First-principles data

With rVV10, we obtain for Nb4S3Se5 in #156 a volume per atom of 22.0 A^3/atom. With SevenNet-l3i5 (machine-learned potential), we obtain for chalcopyrite CuAlSe2 in I-42d (-0.5% uniaxial strain along [001]) a volume per atom of 22.2 A^3/atom. In experiments on unstrained CuAlSe2 (I-42d), the volume is 21.54 Å³/atom (diffraction). Calculations on 6H-perovskite Ba3SmIr2O9 with r²SCAN yield a volume per atom of 14.9 A^3/atom. In experiments on it, the volume is 14.98 Å³/atom (diffraction). With r²SCAN+U, we obtain for olivine lithium iron phosphate a volume per atom of 10.4 A^3/atom. In the lab, LiFePO4 (Pnma) shows a volume of 10.40 Å³/atom (293 K, diffraction). With r²SCAN, we obtain for CsFe(CN)3 in #225 a volume per atom of 15.5 A^3/atom. With r²SCAN, we obtain for Mn3NiSi4 in R3 a volume per atom of 11.4 A^3/atom. Calculations on AgMgZnGaS4 in #82 with r²SCAN+D4 yield a volume per atom of 21.0 A^3/atom. Calculations on RbCdAuSe2 in #67 with r²SCAN+rVV10 yield a volume per atom of 28.5 A^3/atom. Calculations on CsTl2Zn2Cl7 in #155 with r²SCAN+rVV10 yield a volume per atom of 33.7 A^3/atom. With r²SCAN, we obtain for ZnAl2S4 in I-4 a volume per atom of 20.9 A^3/atom. As measured, ZnAl2S4 (Fd-3m) has a volume of 17.88 Å³/atom (diffraction). Calculations on SnSi5 in I-4m2 with GGA-PBEsol yield a volume per atom of 22.1 A^3/atom. With PET-OMat-S (machine-learned potential), we obtain for IrCo4 in #12 a volume per atom of 11.7 A^3/atom. With r²SCAN, we obtain for Ba2SrTaO6 in #12 a volume per atom of 16.4 A^3/atom. With r²SCAN, we obtain for Hf2V3Pt in #166 a volume per atom of 16.3 A^3/atom. Calculations on NaCaNbO4 in #63 with r²SCAN yield a volume per atom of 15.1 A^3/atom. With rVV10, we obtain for C6H4Br2O2Se in #7 (external pressure of 1.5 GPa) a volume per atom of 12.6 A^3/atom. Measurements on C6H4Br2O2Se (Pc) at ambient pressure find a volume of 13.96 Å³/atom (120 K, diffraction). Calculations on HfPt2Se5Te in #156 ((0001)-plane biaxial strain: +1.5%) with rVV10 yield a volume per atom of 24.3 A^3/atom. With r²SCAN+rVV10, we obtain for PoBr3 in #2 a volume per atom of 34.9 A^3/atom. With SCAN, we obtain for zinc-blende InSb in F-43m (at 2 GPa) a volume per atom of 33.1 A^3/atom. Experimentally, InSb (F-43m) at ambient pressure has a volume of 34.12 Å³/atom (diffraction). Calculations on Cs2LiCoI6 in #164 with BEEF-vdW yield a volume per atom of 41.5 A^3/atom. With r²SCAN, we obtain for Fe4RuSi5 in #123 a volume per atom of 10.6 A^3/atom. Calculations on Sc3HfAg4 in P4/mmm with GGA-PBEsol yield a volume per atom of 19.2 A^3/atom. With PET-OMat-S (machine-learned potential), we obtain for Ti4CrPt3 in #123 a volume per atom of 15.2 A^3/atom. Calculations on WSe2F2 in Cmcm with rev-vdW-DF2 (remark: doubtful: two programs disagree under rev-vdW-DF2) yield a volume per atom of 22.7 A^3/atom.